Measurements on Na2SrP4O12 (P4/nbm) find a volume of 12.74 Å³/atom (diffraction).
Q: What does HSE06 hybrid DFT give for Na2SrP4O12 in No. 5?
A: The average volume per atom is 16 Å3/atom.

Q: What does DFT (PBE) give for neodymium niobium nitride (NdNbN2) in No. 227?
A: The modulus of rigidity (G) is 115 GPa and the Young's modulus is 292 GPa.

Task: estimate the HSE06 hybrid DFT result for RaAgSeF in No. 67.
Answer: net spin moment 0.0 μB/atom

Task: estimate the DFT (PBEsol) result for potassium zinc phosphide (KZnP) in No. 194.
Answer: Hill-averaged shear modulus GH 29.30 GPa, E_VRH 71.14 GPa, stiffness matrix element C11 124.4 GPa, stiffness matrix element C12 35.08 GPa and stiffness matrix element C13 10.89 GPa

Q: What does r2SCAN meta-GGA give for Sr2Re2O3N3 in No. 166?
A: The minimum plasma frequency over polarization directions is 2.98 eV, the planar-surface αs is 45 %, the plasmonic figure of merit −ε′/ε″ at 633 nm is 0.00 and the reflectance at 633 nm is 47 %.

Measurements on AlN (F-43m) find a band gap of 5.34 eV (zincblende).
Q: What does GW (G0W0@PBE) give for AlN in F-43m?
A: The computed energy gap is 4.7 eV.

Task: estimate the r2SCAN+U result for FeAl(BO3)2 in No. 148.
Answer: computed energy gap 2.7 eV

Task: estimate the r2SCAN meta-GGA result for barium strontium oxide (Ba3SrO4) in No. 221.
Answer: average volume per atom 20 Å3/atom

Q: What does DFT (PBE) give for TiRu2Al in P4/mmm?
A: The average DOS within approximately ±0.2 eV of the Fermi level is 0.625 states/eV per atom and the avg. Fermi velocity vF is 4.104 10⁵ m/s.

Task: estimate the DFT (PBEsol) result for a (10-10) thin film of indium nitride (thickness: approx. 12 Å).
Answer: cell length a 3.531 Å, lattice parameter b 5.703 Å, mean nearest-neighbor separation 2.104 Å and vertical height h between the lowest and highest atoms 10.21 Å

Task: estimate the r2SCAN meta-GGA result for barium strontium vanadium oxide (Ba2SrV2O8) in No. 166.
Answer: average volume per atom 15 Å3/atom

Q: What does r2SCAN meta-GGA give for Rb2K2Lu4Nb2O13 in No. 15?
A: The net spin moment is 0.0 μB/atom.

Q: What does DFT (PBEsol) give for GaAl2P2Sb in No. 8 (remark: without LO-TO splitting)?
A: The top zone-centre optical mode is 434 1/cm.

Q: What does r2SCAN+U+rVV10 give for cobalt ruthenium chloride (CoRuCl6) in No. 146?
A: The theoretical density is 3.41 g/cm^3 and the energy relative to the most stable decomposition products is 6 meV/atom.

Task: estimate the r2SCAN+rVV10, against HSE06's band edges result for a H_i center in AgSe3I in No. 53.
Answer: deepest defect level measured from the nearest band edge 1.07 eV, donor CTL below the CB minimum 1.13 eV and Hi acceptor level above the VBM 1.07 eV

Task: estimate the PET-OMAD, Reuss's bound at 300 K (on a structure that the potential relaxed and DFT didn't) result for intermetallic LiCaPt in No. 189.
Answer: bulk modulus in the Reuss approximation at 300 K computed with a machine-learned force field 57 GPa